{"compound": "MgGeP2", "space_group": "I-42d", "method": "r2SCAN", "fixed-lattice dE_VBM/dT at room temperature [meV/K]": 0.17, "shift of the valence band top due to zero-point vibrations in a fixed cell [meV]": 35, "electron–phonon renormalisation of the valence band maximum at room temperature with fixed lattice parameters [meV]": 68}
{"compound": "magnesium antimonide", "space_group": "P-3m1, #164", "system": "n-type carriers", "method": "HSE06 + spin-orbit coupling", "peak τ-scaled power factor σS²/τ at room temperature [×10¹⁰ W/(m K² s)]": 17, "peak τ-scaled power factor σS²/τ at 600 K [×10¹⁰ W/(m K² s)]": 54, "peak τ-scaled power factor σS²/τ at 900 K [×10¹⁰ W/(m K² s)]": 95}
{"compound": "In2Ga13RhO24", "space_group": "P1, #1", "method": "r2SCANh", "computed band gap [eV]": 2.3}
{"compound": "InxGa1−xAs (x = 0.375)/AlAs1−xSbx (x = 0.5) heterojunction grown on InP(001)", "method": "HSE06 + spin-orbit coupling", "CBO (AlAs0.5Sb0.5 relative to In0.375Ga0.625As) [eV]": 0.877, "VBO (In0.375Ga0.625As relative to AlAs0.5Sb0.5) [eV]": 0.088, "computed band gap of In0.375Ga0.625As [eV]": 0.602, "computed band gap of AlAs0.5Sb0.5 [eV]": 1.566}
{"compound": "YBi2O4Br", "space_group": "P4/mmm, #123", "system": "at 600 K", "method": "r2SCAN", "lattice thermal conductivity κL [W/m-K]": 3.5, "isotopically pure κph [W/m-K]": 3.5, "lattice thermal conductivity including grain-boundary scattering (100 nm grains) [W/m-K]": 2.9, "lattice thermal diffusivity [mm²/s]": 1.5, "isochoric volumetric heat capacity [MJ/(m³ K)]": 2.28, "anharmonic linewidth/frequency (heat-capacity-weighted, %)": 6.1}
{"compound": "Hf4GaP", "space_group": "I422, #97", "method": "r2SCAN", "average imaginary part of the interband relative permittivity (800–2500 nm)": 26}
{"compound": "BaSrIn4O8", "space_group": "Pm, #6", "method": "PBEsol", "E_onset (α = 10 μm⁻¹) [eV]": 3.362, "reflectance (589 nm) [%]": 14.20, "real part of the complex refractive index at 589 nm": 2.210, "extinction coefficient κ (λ = 589 nm)": 0.000, "real part of the complex refractive index at 193 nm": 2.288, "extinction coefficient κ (λ = 193 nm)": 0.823}
{"compound": "Ni2Ga", "space_group": "I4/mcm, #140", "system": "at 8 GPa", "method": "CHGNet 0.3.0 (machine-learned potential)", "lowest ω_opt(Γ) (< 0 if imaginary) [cm-1]": -98.89}
{"compound": "CaFe5As3", "space_group": "P21/m", "method": "r2SCAN", "calcium electric field gradient (Vzz) [×10²¹ V/m²]": 0.62, "EFG asymmetry (Ca)": 0.90, "Ca quadrupolar coupling magnitude [MHz]": 0.607, "highest pure quadrupole resonance frequency of calcium [MHz]": 0.119}
{"compound": "NaLiV2Se3S", "space_group": "C2/m, #12", "system": "+3% biaxial strain in the (001) plane, other dimensions held", "method": "HSE06", "remark": "doubtful", "reciprocal of the direction-averaged inverse hole effective mass [m_e]": 1.228}
{"compound": "Zr6Ga2B", "space_group": "P-62m, #189", "method": "r2SCAN", "Zr 4d projected DOS at the Fermi level (states/eV per Zr atom)": 1.36, "Ga 4s projected DOS at the Fermi level (states/eV per Ga atom)": 0.025, "Ga 4p projected DOS at the Fermi level (states/eV per Ga atom)": 0.51, "B 2p projected DOS at the Fermi level (states/eV per B atom)": 0.39}
{"compound": "Ti2MnPt9", "space_group": "P4/mmm", "method": "r2SCAN + spin-orbit coupling", "magnetic anisotropy constant K [MJ/m³]": 0.35, "magnetic anisotropy ΔE [meV per magnetic atom]": 0.39}
{"compound": "Ir2NiGa", "space_group": "P4/mmm, #123", "method": "r2SCAN", "minimum iridium–gallium bond distance d_min [Å]": 2.57, "minimum iridium–nickel bond distance d_min [Å]": 2.57}
{"compound": "LaIr2B2", "space_group": "Fddd, #70", "method": "r2SCAN", "DOS(EF) [per eV per atom]": 0.41}
{"compound": "SrLaO4", "space_group": "Cm, #8", "system": "+0.75% biaxial strain in the (100) plane", "method": "PBEsol", "strain energy [meV/atom]": 0.493, "⟨σ∥⟩ (tension positive) [GPa]": 0.613}
{"compound": "SrIrSb", "space_group": "Pnma, #62", "method": "r2SCAN", "product of resistivity and electron mean free path along the least favourable axis [×10⁻¹⁶ Ω m²]": 25.3}
{"compound": "titanium arsenide", "space_group": "P4/nmm, #129", "method": "HISS", "lowest ω_opt(Γ) (< 0 if imaginary) [cm-1]": 81.79}
{"compound": "YMgCo2Ni2", "space_group": "Imm2, #44", "method": "r2SCAN", "highest pure quadrupole resonance frequency of cobalt [MHz]": 7.20, "nickel electric field gradient (Vzz) [×10²¹ V/m²]": 3.93, "EFG asymmetry (Ni)": 0.44, "Ni quadrupolar coupling magnitude [MHz]": 15.4, "highest pure quadrupole resonance frequency of nickel [MHz]": 7.95}
{"compound": "Nb5Cr", "space_group": "Cmmm, #65", "system": "-3.6% biaxial strain in the (010) plane", "method": "r2SCAN", "volume per atom [A^3/atom]": 17}
{"compound": "AuRuF7", "space_group": "Pnma, #62", "method": "r2SCAN+rVV10", "D_calc [g cm⁻³]": 5.34, "energy above the lowest-energy combination of other phases [meV/atom]": 16, "cohesive energy [eV/atom]": 3.49}
{"compound": "amorphous Zr92La8 oxide", "method": "r2SCAN+rVV10", "remark": "a learned potential made the glass; this method failed its lab check; its conductivities tend to be low", "Allen-Feldman thermal conductivity at room temperature [W/m-K]": 1.00, "thermal diffusivity α at room temperature [mm²/s]": 0.405}
{"compound": "Zn2VO4", "space_group": "C2/m, #12", "system": "(100) facet, 10.2 Å film", "method": "HSE06", "computed band gap [eV]": 3.0}
{"compound": "InGaB2N4", "space_group": "I-42m, #121", "method": "r2SCAN", "volume per atom [A^3/atom]": 9}
{"compound": "LaSc2Pd2", "space_group": "I4/mmm, #139", "method": "r2SCAN", "average volume of lanthanum atoms by Bader partitioning [Å³]": 25.8, "average volume of scandium atoms by Bader partitioning [Å³]": 13.0, "average volume of palladium atoms by Bader partitioning [Å³]": 32.1}
{"compound": "In/Ga2AsSb(001) stack", "method": "r2SCAN", "interfacial energy [J/m²]": 0.310}
{"compound": "Nb2W6Mn", "space_group": "P-3m1, #164", "system": "double counting: fixed, bands: r2scan, kelvin: 600", "method": "r2SCAN+DMFT at 600 K with a fixed double counting", "percentage of magnetic-ion-derived states at the poorer edge of the DMFT gap Eg, reported as 0 if Eg is zero or set by a wide band [%]": 0.00}
{"compound": "titanium dioxide(B)", "method": "GFN1-xTB (tight binding)", "volume per atom [A^3/atom]": 11, "lab value": "TiO2 (P42/mnm): volume 10.41 Å³/atom (diffraction)"}
{"compound": "ω-phase FeCu2Al7", "method": "r2SCAN", "minimum iron–aluminum bond distance d_min [Å]": 2.42, "minimum copper–aluminum bond distance d_min [Å]": 2.51}
{"compound": "Au3Cu2", "space_group": "P-3m1", "system": "+3.6% uniaxial strain along [11-20]", "method": "PBEsol+D3(BJ)", "volume per atom [A^3/atom]": 15}
{"compound": "Ca3Ag8Bi", "space_group": "R3m", "method": "r2SCAN", "intraband plasma frequency [eV]": 2.99, "vF,rms [×10⁵ m/s]": 4.14, "bulk resistivity × electron mean free path [×10⁻¹⁶ Ω m²]": 25.2, "ħω_p,min [eV]": 2.61, "largest principal value of ωp [eV]": 3.16, "product of bulk resistivity and mean free path (ρ0λ) along the optimal axis [×10⁻¹⁶ Ω m²]": 23.4}
{"compound": "MnGe13Si17P", "space_group": "Pm, #6", "method": "r2SCAN shifted to the HSE06 gap", "computed energy difference ΔE (absorption onset minus band gap) [eV]": 0.55, "photon energy at which the direct absorption coefficient reaches 10 μm⁻¹ [eV]": 1.99, "α at 589 nm (direct transitions only) [per μm]": 12, "ideal solar cell efficiency η (thickness L = 0.5 μm, direct absorption) [%]": 5.8}
{"compound": "Ti2Fe4Ga3", "space_group": "P-3m1, #164", "method": "r2SCAN", "intraband plasma frequency [eV]": 2.29, "vF,rms [×10⁵ m/s]": 2.30, "bulk resistivity × electron mean free path [×10⁻¹⁶ Ω m²]": 23.6, "ħω_p,min [eV]": 2.15, "largest principal value of ωp [eV]": 2.35, "product of bulk resistivity and mean free path (ρ0λ) along the optimal axis [×10⁻¹⁶ Ω m²]": 22.6}